bcc sodium (at 8 GPa) was studied in DFT-PBEsol, where its lattice constant a equals 3.598 Å, its density equals 1.639 g/cm³, its mean distance to the nearest neighbour equals 3.116 Å, its shortest distance from Na to its first shell of neighbours equals 3.116 Å, its longest distance from Na to its first shell of neighbours equals 3.116 Å and its change in volume equals -36.02 %. Experiment gives Na (Im-3m) at ambient pressure a = 4.28 Å and a density of 0.968 g/cm³ (near STP).

Within PBE+D3(BJ), a sheet of Zr2Sn2SSe7 (Cm) (2 layers) is found to have a cleavage energy of 0.4 J/m².

NaAlSnSe<sub>4</sub> (No. 82) was studied in r2SCAN+rVV10, where its volume equals 29 Å³ per atom.

copper dialuminide (No. 164) was studied in DFT-r2SCAN, where its volume equals 14 Å³ per atom. In the lab, CuAl2 (I4/mcm) shows a volume of 14.96 Å³/atom (diffraction).

KLi<sub>2</sub>P (No. 59) was studied in DFT-HSE06, where its computed band gap equals 1.7 eV.

Zr<sub>2</sub>RhCd (No. 225) was studied in DFT-r2SCAN, where its volume equals 20 Å³ per atom.

rock-salt calcium selenide (No. 225) (+1% biaxial strain in the (001) plane) was studied in r2SCAN+rVV10, where its volume equals 26 Å³ per atom.

Ba<sub>3</sub>TaSe<sub>5</sub> (No. 193) was studied in DFT-r2SCAN, where its volume equals 29 Å³ per atom.

Within DFT-r2SCAN, LiMg<sub>2</sub>Hg<sub>2</sub> (No. 127) is found to have a share of sunlight that a flat surface absorbs of 19 %, a plasmonic quality −ε1/ε2 at 250 nm of 1.68, a reflectance at 250 nm of 65 % and a transmittance of daylight through a film 10 nm thick of 30 %.

palladium (No. 225) was studied in WC, where its density of states within about 0.2 eV of the Fermi level equals 2.155 states/eV per atom, its mean Fermi velocity equals 2.949 10⁵ m/s, its Drude plasma energy (mean over directions) equals 7.360 eV and its resistivity times mean free path, ρλ (mean over directions) equals 4.152 10⁻¹⁶ Ω m². Measurements on Pd (Fm-3m) find a plasma energy of 5.46 eV (Drude fit by eye to infrared optical constants).

A neutral Se-on-Mo antisite (site 1 of 4) in Mo4Se3S5 (Cm) (24-atom cell, from the pure elements) was studied in PET-OMAD-S+D3(BJ) (machine-learned potential), where its defect formation energy equals 5.3 eV.

Within DD-r2SCANH with spin-orbit coupling, LuCo(BO<sub>3</sub>)<sub>2</sub> (No. 148) is found to have a computed band gap of 5.3 eV.